Simulation summary

DFT-r2SCAN run on Fe3MgB2 (P6422, No. 181) finished: plasma frequency = 1.83 eV, rms Fermi velocity = 1.87 ×10⁵ m/s, resistivity times mean free path = 31.1 ×10⁻¹⁶ Ω m², lowest plasma frequency = 1.82 eV, highest plasma frequency = 1.85 eV, resistivity times mean free path along best axis = 29.9 ×10⁻¹⁶ Ω m²
DFT-r2SCAN run on YTiN2 (R-3m) finished: field gradient Vzz (Y) = -4.77 ×10²¹ V/m², field gradient's asymmetry (Y) = 0.00, field gradient Vzz (Ti) = -0.26 ×10²¹ V/m², field gradient's asymmetry (Ti) = 0.00, quadrupole coupling size (Ti) = 1.57 MHz, highest NQR line (Ti) = 0.336 MHz
DFT-HSE06 run on ilmenite-type TiNiO3 (remark: not the ground state) finished: largest spin moment on one atom = 1.740 μB; vs expt.: ordered moment 2.3 μB (for Ni, neutron diffraction)
r2SCAN+D3(BJ) run on Sn3Nb2S10 (C2/m, No. 12) finished: shortest distance from Nb to its first shell of neighbours = 2.307 Å, longest distance from Nb to its first shell of neighbours = 2.683 Å
r2SCANh run on wurtzite MgTe (P63mc) finished: volume = 34 Å³/atom; vs expt.: volume 32.42 Å³/atom (diffraction)
r2SCAN with HSE06 band edges run on Ca2Se3O8 (P-1, No. 2), Li at an interstitial site (Li_i), in the growth that favours it most (remark: further charges may be stable) finished: formation energy with Fermi level in mid gap = 1.20 eV
DFT-r2SCAN run on ordered Mg0.75Zn0.25O (Pm-3m, No. 221) finished: isochoric specific heat at 298 K = 0.756 J/(g K)
DFT-r2SCAN run on wolframite-type TaScO4, neutral vacant Sc site (Va_Sc), Sc-rich finished: unrelaxed formation energy = 16.65 eV, change of net moment = 1 μB
DFT-r2SCAN run on KNiPu2S4 (Cmcm) finished: band centre from the Fermi level (filled shells, Pu 5f) = -0.89 eV, electrons per atom (filled shells, S 3p) = 4.6, band centre from the Fermi level (filled shells, S 3p) = -3.63 eV
DFT-HSE06 run on monoclinic HfO2, Mg–Mg defect pair (Mg_Hf–Mg_Hf) (remark: the host may rearrange around Mg_Hf–Mg_Hf(+1); a lower state of Mg_Hf–Mg_Hf(+1) may be missing; the host may rearrange around Mg_Hf–Mg_Hf(0)) finished: transition level above valence band (+1/0) = 0.53 eV, transition level below conduction band (+1/0) = 5.16 eV
DFT-r2SCAN run on Y3Cu4Si2 (C2/m), (001) surface, 7.7 Å film finished: mean distance to the nearest neighbour = 2.491 Å, distance between the film's outermost nuclei = 5.529 Å, shortest distance between two atoms = 2.280 Å
DFT-HSE06 run on NbScMg2O6 (R3, No. 146), (11-20) surface, top layer O, then 2 O, from the bulk band edges finished: surface electron affinity = 2.7 eV
DFT-r2SCAN run on CrPd14Bi (P4/mmm) finished: magnetisation = 0.14 T, spin polarisation at Fermi level = 28 %
r2SCAN+rVV10 shifted to the HSE06 gap run on CuS3I (P1) finished: refractive index at long wavelengths = 2.50, electronic permittivity = 6.26, refractive index at 589 nm = 2.77, birefringence at long wavelengths = 0.382, birefringence at 589 nm = 0.525, onset of direct absorption at 1 per μm = 2.65 eV
r2SCAN+rVV10 run on ordered WS1.5Se0.5 (Cm, No. 8), 2D sheet, 1 layer (remark: doubtful) finished: surface electron affinity = 4.0 eV
r2SCAN+U run on AcCo3K2F12 (R-3, No. 148) finished: states at Fermi level with spin-orbit coupling = 0.30 per eV per atom
r2SCAN with HSE06 band edges run on ZrOS (P213, No. 198), O self-interstitial (O_i) finished: transition level above valence band (+2/+1) = 0.37 eV, transition level below conduction band (+2/+1) = 3.17 eV, transition level above valence band (+1/0) = 0.57 eV, transition level below conduction band (+1/0) = 2.97 eV, transition level above valence band (0/-2) = 2.75 eV, transition level below conduction band (0/-2) = 0.79 eV
DFT-r2SCAN run on ordered BaIn1.5Ga0.5 (Cm, No. 8) finished: electrons per atom (filled shells, Ba 5p) = 5.9, band centre from the Fermi level (filled shells, Ba 5p) = -14.26 eV, electrons per atom (filled shells, In 5s) = 1.2, band centre from the Fermi level (filled shells, In 5s) = -5.70 eV, electrons per atom (filled shells, In 5p) = 2.5, band centre from the Fermi level (filled shells, In 5p) = -2.41 eV
HSE06+SOC run on SnCuSeF (P4/nmm, No. 129) finished: undoped Seebeck coefficient (a, 600 K) = -148 μV/K, undoped Seebeck coefficient (a, 900 K) = -83 μV/K, undoped Seebeck coefficient (c, 600 K) = -1030 μV/K, undoped Seebeck coefficient (c, 900 K) = -760 μV/K
r2SCAN+rVV10 with HSE06 band edges run on SnMgCu2Te4 (I-42m, No. 121), vacant Sn site (Va_Sn), in the growth that favours it most finished: formation energy with Fermi level at valence band top (charge +2) = 2.07 eV, formation energy with Fermi level at valence band top (charge +1) = 2.38 eV, formation energy with Fermi level at valence band top (charge -2) = 3.81 eV, formation energy with Fermi level at valence band top (charge -3) = 4.59 eV, formation energy with Fermi level at valence band top (charge -4) = 6.18 eV
DFT-HSE06 run on MnNi2Co (R-3m, No. 166) finished: calculated band gap = 0.0 eV
MS-B86bl run on ZrHf2C2N (Cm, No. 8) finished: density of states within about 0.4 eV of the Fermi level = 0.166 states/eV per atom
DFT-HSE06 run on rock-salt TiC (Fm-3m), -0.75% uniaxial strain along [001] finished: lowest optical phonon at the zone centre (negative if imaginary) = 525.7 cm⁻¹
DFT-r2SCAN run on YB3O6 (Ibam) finished: volume = 10 Å³/atom